[OFR2] L10 TiAl, As_Al center, 6.25% As doping: DOS near E_F (about ±0.4 eV) = 0.802 states/eV per atom
[r²SCAN] Mo₃Si/Ge (100): interface energy per unit area = 1.31 J/m^2
[r²SCAN] TiPdP (space group P6̄2m): heat of formation = -0.97 eV per atom
[r2SCAN+rVV10] telluronevskite (Bi₃TeSe₂) (space group P3̄m1), neutral V_Te center, Te-rich chemical potentials: E_f (unrelaxed) = 2.38 eV
[DD-RSH-CAM] Si₅O(PO₄)₆ (space group R3̄), Al_Si center, 6c position, (x, y, z) = (0, 0, 0.43) (remark: further charges may be stable): E(-1/0) - E_VBM = 2.64 eV, E_CBM - E(-1/0) = 8.27 eV
[r2SCAN+U] CeSmO₂Cl₂ (space group P4mm): M_tot (excl. Sm 4f) = 1 μB per formula unit, magnetization μ_0M (Sm-4f moments not included) = 0.11 T
[r²SCAN] LiPuS₂ (space group R3̄m): conduction-band effective mass parallel to the ab plane = 8.6 mₑ
[r²SCAN] ScHfPt4Ga2 (space group P-6m2): product of resistivity and electron mean free path along the least favourable axis = 36.9 ×10⁻¹⁶ Ω m²
[r2SCAN+rVV10] GeOSe (space group C2): bulk-to-shear modulus ratio = 1.57, longitudinal wave velocity = 3.00 km s⁻¹, transverse elastic wave velocity v_t = 1.76 km s⁻¹, average sound velocity = 1.95 km s⁻¹, Debye temperature θ_D = 207 K, κ_ph,min = 0.46 W/(m·K)
[r²SCAN] SNAS (Sr₃Al₃NbSi₂O₁₄): Sr phonon band center = 134 1/cm, Al phonon band center = 461 1/cm, Nb phonon band center = 252 1/cm, Si phonon band center = 594 1/cm, O phonon band center = 479 1/cm
[r²SCAN] CsBaTa₂O₆F(001) surface (space group P4/mmm) (remark: may be polar): surface energy = 1.57 J/m^2
[r²SCAN] Co₆PtNi (space group Pmm2): unit-cell parameter a = 2.570 Å, unit-cell parameter b = 8.173 Å, lattice parameter c = 4.341 Å, mass density = 11.06 g/cc, mean nearest-neighbour distance = 2.461 Å
[HSE] Cd(CH4N2S)2(SCN)2·2H2O (space group P-1), N vacancy: E(0/+1) - E_VBM = 2.53 eV, E_CBM - E(0/+1) = 2.21 eV, E(-1/0) - E_VBM = 2.67 eV, E_CBM - E(-1/0) = 2.06 eV, E(-2/-1) - E_VBM = 3.48 eV, E_CBM - E(-2/-1) = 1.26 eV
[MS2] beta-BeI₂: heat of formation = -0.62 eV per atom [observed: BeI2 (phase not stated): formation enthalpy = -188.7 kJ/mol (298 K)]
[r²SCAN] β-Ta (space group P4̄2₁m): average linear coefficient of thermal expansion (CTE) at 100 K = 4.1 ppm/°C, average linear coefficient of thermal expansion (CTE) at 200 K = 5.1 ppm/°C, average linear coefficient of thermal expansion (CTE) at 300 K = 5.3 ppm/°C, average linear coefficient of thermal expansion (CTE) at 400 K = 5.4 ppm/°C, average linear coefficient of thermal expansion (CTE) at 500 K = 5.5 ppm/°C, average linear coefficient of thermal expansion (CTE) at 700 K = 5.5 ppm/°C [observed: Ta (β, P-421m): linear thermal expansion coefficient = 6 10⁻⁶/K (film)]
[HSE] melt-quenched amorphous Hf–Si–N–O (18.2 at.% Hf, 18.2 at.% Si, 18.2 at.% N and 45.5 at.% O), C_O center, ⟨…⟩ over sites (remark: this method failed its lab check in oxides; a learned potential made the glass): E(-2/-1) - E_VBM = 2.51 eV, E_CBM - E(-2/-1) = 1.87 eV, E(0/+2) - E_VBM = 1.99 eV, E_CBM - E(0/+2) = 2.39 eV, E(-1/+1) - E_VBM = 2.11 eV, E_CBM - E(-1/+1) = 2.27 eV
[r2SCAN shifted to the HSE06 gap] Na₃Cr₃TiS₈ (space group R3̄m): calculated E_onset − E_g = 0.03 eV, direct absorption edge (α = 10 μm⁻¹) = 1.90 eV, coefficient of direct absorption for 589 nm light = 19 per μm, ideal PCE at 0.5 μm absorber thickness (direct transitions only) = 26.8 %
[GGA-PBEsol] La2InGa (space group Fm-3m), (110) surface, 16.2 Å film: surface energy = 0.88 J/m^2
[GGA-PBEsol] Cr₈Co (space group I4/mmm): DOS near E_F (about ±0.4 eV) = 1.042 states/eV per atom, spin polarization near the Fermi level = 7.44 %, largest local magnetic moment (spin contribution) = 1.279 μB
[r²SCAN] CrNi₁₂Ge₃ (space group P4/mmm): magnetization M = 0.11 μ_B/atom
[r2SCAN+U] HgNiTi₂O₆ (space group R3̄) (remark: the magnetic order is undecided): highest magnetic moment on any atom = 1.70 μB, magnetization = 0.21 T, E(lowest non-FM order) − E(FM) = 0.0 meV per magnetic atom
[r2SCAN+rVV10] C₁₃H₁₁Cl₂NO₂S (space group P1̄): single-crystal elastic constant C44 = 4.0 GPa, single-crystal elastic constant C55 = 4.8 GPa, single-crystal elastic constant C66 = 6.1 GPa, single-crystal elastic constant C14 = 0.9 GPa, single-crystal elastic constant C15 = 0.3 GPa, single-crystal elastic constant C16 = 3.2 GPa
[PET-OMat-S (machine-learned potential)] CrB-type MoB, biaxially strained by -0.5% in the (010) plane: cell volume per atom = 10.3 Å3/atom [observed: unstrained MoB (I41/amd): volume = 10.23 Å³/atom (diffraction)]
[r²SCAN] CaNi₄Sn₂(310) surface (space group I4/mcm), terminated by 2 Ni over Sn: surface energy = 1.19 J/m^2
[r²SCAN] tetragonal MnCuAs (space group P4/nmm): bulk-to-shear modulus ratio = 2.40, longitudinal wave velocity = 4.33 km s⁻¹, transverse elastic wave velocity v_t = 2.24 km s⁻¹, average sound velocity = 2.51 km s⁻¹, Debye temperature θ_D = 303 K, κ_ph,min = 0.80 W/(m·K) [observed: MnCuAs (orthorhombic TiNiSi-type, Pnma): Debye temperature = 274 K (single crystal, calorimetric, low-temperature heat capacity fit)]
[r²SCAN] Ag2Au3Zn8 (space group C2/m): V_zz at the Ag nucleus = -2.09 ×10²¹ V/m²
[SevenNet-l3i5 (machine-learned potential)] NbZn2Al (space group P4/mmm) (remark: without LO-TO splitting): highest optical phonon frequency at Γ = 293 1/cm
[GGA-PBEsol] VFe₂ (space group Immm) (remark: doubtful): heat of formation = -0.14 eV per atom
[r2SCAN+rVV10] HgIn4Br4 (space group C2/m): E_hull = 84 meV per atom, cohesive energy = 2.49 eV per atom, mass density = 5.37 g/cc, energy of formation including the spin-orbit interaction = -0.562 eV per atom
[PBEsol with spin–orbit coupling] Pd₅TlP (space group P4/mmm): temperature coefficient of resistivity at 300 K = 0.36 % per K, volume resistivity at 77 K = 2.3 μΩ cm, 8 nm wire resistivity at 300 K along the best of three axes = 31 μΩ cm, current-weighted MFP at 300 K = 27 nm, τ_Drude (300 K) = 36 fs, electronic thermal conductivity from the Wiedemann–Franz law at 300 K = 56 W/(m·K)
[GGA-PBEsol] cabriite (Pd₂CuSn), under 4 GPa: calculated E_g = 0.00 eV
[r2SCAN+U] BaFe(CO₃)₂ (space group P1̄) (remark: has imaginary modes): phonon ω_min (imaginary modes negative) = -66 1/cm, phonon cutoff frequency = 1565 1/cm, frequency of the uppermost LO branch as q → 0 = 1565 1/cm